compound	symmetry	case	measured	functional	remark	result
hexagonal NaHg7	P-6m2	-	-	r²SCAN	-	theoretical band gap 0.00 eV
V6Si5	Ibam	-	-	r²SCAN	-	unscreened plasma energy of free electrons 2.19 eV; least unscreened plasma energy over polarisations 1.73 eV; lowest plasmon 21.03 eV; sunlight absorbed by an opaque piece 45 %; daylight through a 10 nm film 22 %; width of hyperbolic range 0.00 eV
orthorhombic Na4TiO4 (sodium orthotitanate)	Cmcm	-	-	r²SCAN	-	hole self-trapping energy 0.62 eV; depth of the self-trapped hole's level 1.58 eV
triclinic Ta3Nb3B8	P-1	-	-	vdW-DF2	-	density of states within about 0.4 eV of the Fermi level 0.293 states/eV per atom
rhombohedral HfS2 (hafnium disulfide)	R-3m	-	-	HSE06+SOC	-	undoped conductivity over relaxation time (a, 900 K) 0.00038 ×10¹⁸ per Ω m s; undoped conductivity over relaxation time (c, 900 K) 0.00029 ×10¹⁸ per Ω m s
Sc2O3	-	H migration by the interstitial mechanism, bixbyite, charge +1	-	RPA+ on r2SCAN's orbitals	this method missed its lab check	migration barrier (in all three dimensions) 1.01 eV
InGaSb (In fraction 0.125)/AlGaSb (Al fraction 0.4375) heterostructure on GaSb(001)	-	-	-	HSE06+SOC	-	electron barrier from the first layer into the second 0.429 eV; hole barrier from the first layer into the second 0.238 eV; theoretical first layer's gap 0.453 eV; theoretical second layer's gap 1.12 eV
arsenopyrite-type RuSbS	-	point defect Vac_Ru, growth conditions most conducive to defect formation	-	r2SCAN with HSE06 band edges	further charges may be stable	formation energy with Fermi level at valence band top (charge 0) 2.26 eV; formation energy with Fermi level at valence band top (charge -1) 3.16 eV; formation energy with Fermi level at valence band top (charge -2) 4.15 eV; formation energy with Fermi level at valence band top (charge -4) 7.34 eV
orthorhombic Gd8CrTe13Cl	Cmc21	-	-	r2SCAN+rVV10	-	sizes of spin moments (with spin-orbit coupling, Gd) 7.02 μB; sizes of spin moments (with spin-orbit coupling, Cr) 3.10 μB
orthorhombic Cd3HgSeS3	Imm2	-	-	HSE06	-	theoretical band gap 1.37 eV
trigonal Ti2Co3Ga	P-3m1	-	-	r²SCAN	-	resistivity times mean free path along worst axis 27.9 ×10⁻¹⁶ Ω m²; spin polarisation of current 100 %
tetragonal ThNI (thorium nitride iodide)	P4/nmm	point defect Te_I, growth conditions most conducive to defect formation	-	r2SCAN+rVV10 with HSE06 band edges	-	formation energy with Fermi level at valence band top (charge +2) 0.47 eV; formation energy with Fermi level at valence band top (charge 0) 1.06 eV; formation energy with Fermi level at valence band top (charge -1) 2.16 eV
trigonal Ca3Cu2Zn2As4	P-3m1	(01-13) slab, top layer Zn, then As	-	r²SCAN	-	theoretical gap at face 0.04 eV
tetragonal NbMnIr2	P4/mmm	-	-	r²SCAN	-	log moment slope with log volume 1.52; hydrostatic bulk modulus 219 GPa
CrSi2	Fddd	-	CrSi2 (P6222): bulk modulus 172 GPa (single crystal)	PBEsol	-	bulk modulus 210 GPa
CsLiSe	P4/nmm	-	-	HSE06	-	theoretical smallest direct gap 3.376 eV
SrRhPtGe2	P4/nmm	-	-	r²SCAN	-	volume 19.2 Å³ per atom
tetragonal CsK2CrO4	I-42m	-	-	r2SCAN+U	-	Curie Weiss temperature -0.48 K
triclinic Tl2Cu3(SeO3)6	P-1	-	-	r²SCAN	-	nearest neighbours (Se–O) 1.70 Å; nearest neighbours (Cu–O) 1.91 Å; nearest neighbours (Tl–O) 2.22 Å
triclinic Ca4TiN4	P-1	point defect La_Ca, on the 2i (0.26, 0.77, 0.52) site	-	r2SCAN with HSE06 band edges	further charges may be stable	zero phonon line (hole capture at charge 0) 2.24 eV; relaxation energy (hole capture at charge 0) 0.54 eV; mean phonon energy (hole capture at charge 0) 48 meV; emission peak if radiative (hole capture at charge 0) 1.71 eV
Ag3TaTe4	P-43m	-	-	r²SCAN	-	formation energy -0.27 eV per atom
CaFe(NO)(CN)5·4H2O	P-1	-	-	r2SCAN+rVV10	-	elastic constant (C45) -0.8 GPa; elastic constant (C46) 0.8 GPa; elastic constant (C56) 3.9 GPa
monoclinic Bi5Ru2O12	C2/m	(20-1) slab	-	r²SCAN	-	surface energy 0.45 J/m²
MgTa2N4	Cmcm	-	-	HSE06	-	formation energy -1.06 eV per atom